DFT results

## CdMgSe₂ [Pc], at 300 K
r2SCAN+rVV10 results
lattice thermal conductivity κL: 3.0 W/(m K)
lattice thermal conductivity without isotope scattering: 3.1 W/(m K)
lattice thermal conductivity at a grain size of 100 nm: 2.0 W/(m K)
lattice thermal diffusivity: 2.0 mm²/s
volumetric heat capacity at constant volume: 1.51 MJ/(m³ K)
anharmonic phonon linewidth as a percentage of phonon frequency (weighted by heat capacity): 2.0

## NiO₁₀P₂Ti₂ [P2₁/c], at 600 K
r2SCAN+U results
κL,a: 3.3 W/(m K)
κL along b: 3.1 W/(m K)
c-axis lattice thermal conductivity: 3.0 W/(m K)

## MgO₆Ti₂Zn [R3], at 300 K
r2SCAN results
κL,a: 6.7 W/(m K)
κL along b: 6.7 W/(m K)
c-axis lattice thermal conductivity: 6.0 W/(m K)

## Ga₂InMoO₆ [C2/c], at 300 K
r2SCAN+U results
κL,a: 17 W/(m K)
κL along b: 20 W/(m K)
c-axis lattice thermal conductivity: 25 W/(m K)

## Ba5Ir2O9 [P321], at 600 K
r2SCAN results
lattice thermal conductivity κL: 1.1 W/(m K)
lattice thermal conductivity without isotope scattering: 1.1 W/(m K)
lattice thermal conductivity at a grain size of 100 nm: 0.99 W/(m K)
lattice thermal diffusivity: 0.46 mm²/s
volumetric heat capacity at constant volume: 2.38 MJ/(m³ K)
anharmonic phonon linewidth as a percentage of phonon frequency (weighted by heat capacity): 4.4

## BaCa₂SrTe₄ [P2/m], at 300 K
r2SCAN+rVV10 results
lattice thermal conductivity κL: 4.8 W/(m K)
lattice thermal conductivity without isotope scattering: 4.9 W/(m K)
lattice thermal conductivity at a grain size of 100 nm: 3.0 W/(m K)
lattice thermal diffusivity: 4.3 mm²/s
volumetric heat capacity at constant volume: 1.13 MJ/(m³ K)
anharmonic phonon linewidth as a percentage of phonon frequency (weighted by heat capacity): 1.3

## MnO₇Si₂Sr₂ [P-42₁m], at 300 K
r2SCAN+U results
κL,a: 1.6 W/(m K)
κL along b: 1.6 W/(m K)
c-axis lattice thermal conductivity: 1.4 W/(m K)

## calcium titanate (CaTiO₃) [P2₁/c], at 300 K
r2SCAN results
κL,a: 4.7 W/(m K)
κL along b: 4.6 W/(m K)
c-axis lattice thermal conductivity: 4.0 W/(m K)
measured: CaTiO3 (Pnma): thermal conductivity = 4.7 W/(m K) (298 K), thermal conductivity = 4.06 W/(m K) (polycrystal, 95.2% dense, 320 K, less the electrons' part, laser flash)

## As₂K₂V [Ibam], at 600 K
r2SCAN+rVV10 results
lattice thermal conductivity κL: 1.1 W/(m K)
lattice thermal conductivity without isotope scattering: 1.1 W/(m K)
lattice thermal conductivity at a grain size of 100 nm: 0.96 W/(m K)
lattice thermal diffusivity: 0.78 mm²/s
volumetric heat capacity at constant volume: 1.39 MJ/(m³ K)
anharmonic phonon linewidth as a percentage of phonon frequency (weighted by heat capacity): 5.0

## LaO₆SbSn [P312], at 600 K
r2SCAN results
lattice thermal conductivity κL: 4.2 W/(m K)
lattice thermal conductivity without isotope scattering: 4.2 W/(m K)
lattice thermal conductivity at a grain size of 100 nm: 3.3 W/(m K)
lattice thermal diffusivity: 1.6 mm²/s
volumetric heat capacity at constant volume: 2.68 MJ/(m³ K)
anharmonic phonon linewidth as a percentage of phonon frequency (weighted by heat capacity): 2.3

## Ba₂MnNbO₆ [I4/mmm], at 600 K
r2SCAN+U results
lattice thermal conductivity κL: 3.3 W/(m K)
lattice thermal conductivity without isotope scattering: 3.3 W/(m K)
lattice thermal conductivity at a grain size of 100 nm: 2.8 W/(m K)
lattice thermal diffusivity: 1.1 mm²/s
volumetric heat capacity at constant volume: 2.91 MJ/(m³ K)
anharmonic phonon linewidth as a percentage of phonon frequency (weighted by heat capacity): 4.6

## PdInTaO6 [P42nm], at 600 K
r2SCAN results
lattice thermal conductivity κL: 7.3 W/(m K)
lattice thermal conductivity without isotope scattering: 7.4 W/(m K)
lattice thermal conductivity at a grain size of 100 nm: 4.9 W/(m K)
lattice thermal diffusivity: 2.3 mm²/s
volumetric heat capacity at constant volume: 3.25 MJ/(m³ K)
anharmonic phonon linewidth as a percentage of phonon frequency (weighted by heat capacity): 2.6

## calcium zirconate (CaZrO₃) [R3c], at 300 K
r2SCAN results
κL,a: 8.9 W/(m K)
κL along b: 8.9 W/(m K)
c-axis lattice thermal conductivity: 8.4 W/(m K)
measured: CaZrO3 (Pnma): thermal conductivity = 4.6 W/(m K) (commercial dielectric ceramic grade)

## Gd₂GeI₂ [P-3m1], at 600 K
r2SCAN+rVV10 results
κL,a: 3.4 W/(m K)
κL along b: 3.4 W/(m K)
c-axis lattice thermal conductivity: 0.43 W/(m K)

## Li6CoO4 [P42/nmc], at 600 K
r2SCAN+U results
lattice thermal conductivity κL: 3.2 W/(m K)
lattice thermal conductivity without isotope scattering: 3.2 W/(m K)
lattice thermal conductivity at a grain size of 100 nm: 2.9 W/(m K)
lattice thermal diffusivity: 0.74 mm²/s
volumetric heat capacity at constant volume: 4.27 MJ/(m³ K)
anharmonic phonon linewidth as a percentage of phonon frequency (weighted by heat capacity): 6.7

## Sr6Se5S [C2/m], at 300 K
r2SCAN+rVV10 results
κL,a: 9.5 W/(m K)
κL along b: 8.6 W/(m K)
c-axis lattice thermal conductivity: 9.5 W/(m K)

## Mn2AlCr3S8 [R-3m], at 600 K
r2SCAN results
lattice thermal conductivity κL: 7.6 W/(m K)
lattice thermal conductivity without isotope scattering: 7.6 W/(m K)
lattice thermal conductivity at a grain size of 100 nm: 4.5 W/(m K)
lattice thermal diffusivity: 3.5 mm²/s
volumetric heat capacity at constant volume: 2.17 MJ/(m³ K)
anharmonic phonon linewidth as a percentage of phonon frequency (weighted by heat capacity): 1.6

## NiO₆SrTe [P312], at 300 K
r2SCAN+U results
lattice thermal conductivity κL: 11 W/(m K)
lattice thermal conductivity without isotope scattering: 11 W/(m K)
lattice thermal conductivity at a grain size of 100 nm: 7.0 W/(m K)
lattice thermal diffusivity: 4.6 mm²/s
volumetric heat capacity at constant volume: 2.27 MJ/(m³ K)
anharmonic phonon linewidth as a percentage of phonon frequency (weighted by heat capacity): 0.75

## Ba₄CaTe₅ [R-3m], at 600 K
r2SCAN+rVV10 results
κL,a: 1.8 W/(m K)
κL along b: 1.8 W/(m K)
c-axis lattice thermal conductivity: 1.9 W/(m K)

## BiBrCdSe₂ [Pnma], at 300 K
r2SCAN+rVV10 results
lattice thermal conductivity κL: 0.78 W/(m K)
lattice thermal conductivity without isotope scattering: 0.79 W/(m K)
lattice thermal conductivity at a grain size of 100 nm: 0.67 W/(m K)
lattice thermal diffusivity: 0.53 mm²/s
volumetric heat capacity at constant volume: 1.49 MJ/(m³ K)
anharmonic phonon linewidth as a percentage of phonon frequency (weighted by heat capacity): 5.3

## F₆GePd [R-3], at 300 K
r2SCAN results
lattice thermal conductivity κL: 7.6 W/(m K)
lattice thermal conductivity without isotope scattering: 7.7 W/(m K)
lattice thermal conductivity at a grain size of 100 nm: 4.8 W/(m K)
lattice thermal diffusivity: 2.8 mm²/s
volumetric heat capacity at constant volume: 2.69 MJ/(m³ K)
anharmonic phonon linewidth as a percentage of phonon frequency (weighted by heat capacity): 2.3

## Cu₂MgO₄ [R3m], at 300 K
r2SCAN results
lattice thermal conductivity κL: 13 W/(m K)
lattice thermal conductivity without isotope scattering: 13 W/(m K)
lattice thermal conductivity at a grain size of 100 nm: 7.1 W/(m K)
lattice thermal diffusivity: 4.1 mm²/s
volumetric heat capacity at constant volume: 3.17 MJ/(m³ K)
anharmonic phonon linewidth as a percentage of phonon frequency (weighted by heat capacity): 1.3

## SiAsSe [Pnna], at 600 K
r2SCAN+rVV10 results
κL,a: 3.9 W/(m K)
κL along b: 4.1 W/(m K)
c-axis lattice thermal conductivity: 0.56 W/(m K)

## Ir₇Ta [Fm-3m], at 600 K
r2SCAN results
remark: metallic, and in good metals electrons carry most of the heat; by r2SCAN, their part is 66 W/(m K) at 300 K; the lattice part leaves out scattering by electrons, so may be too high
lattice thermal conductivity κL: 8.8 W/(m K)
lattice thermal conductivity without isotope scattering: 8.8 W/(m K)
lattice thermal conductivity at a grain size of 100 nm: 7.1 W/(m K)
lattice thermal diffusivity: 3.1 mm²/s
volumetric heat capacity at constant volume: 2.82 MJ/(m³ K)
anharmonic phonon linewidth as a percentage of phonon frequency (weighted by heat capacity): 0.72